DFT results

Ta2WRu3 (Amm2) by LAK (remark: doubtful: it includes the strain energy of another functional's geometry) -> ΔHf -0.07 eV atom⁻¹
V5Nb5Si6 (Pm) by r2SCAN -> ΔHf -0.67 eV atom⁻¹
a-Si12.5Al10.9B7.8Zn7.8O60.9 by r2SCAN+rVV10 (remark: a learned potential made the glass) -> high-frequency dielectric constant 2.54, εs 6.14
BiGaSe3 (P21/m) by r2SCAN -> bulk modulus K 20 GPa
carbon dioxide (Pnma), relaxed from Pna2_1 by rVV10 (remark: doubtful: two programs disagree under rVV10) -> atomic volume 14.0 Å3/atom [observed: CO2 (Pa-3): volume = 14.82 Å³/atom (150 K, diffraction)]
Zn5CdS3Se3 (Cm), neutral Se monovacancy (site 2 of 3), 36-site supercell by HSE06 -> mean outward relaxation of the nearest neighbours around the defect -0.253 angstrom, largest displacement magnitude among host-lattice atoms 0.681 angstrom
strontium aluminate (P21) by r2SCAN -> orientationally averaged static dielectric constant ε(0) 8.7, average polar phonon energy 51 meV, average phonon energy 53 meV
GaCuSiSe4 (Ama2) by PET-OMat-S (machine-learned potential) -> ΔHf -0.41 eV atom⁻¹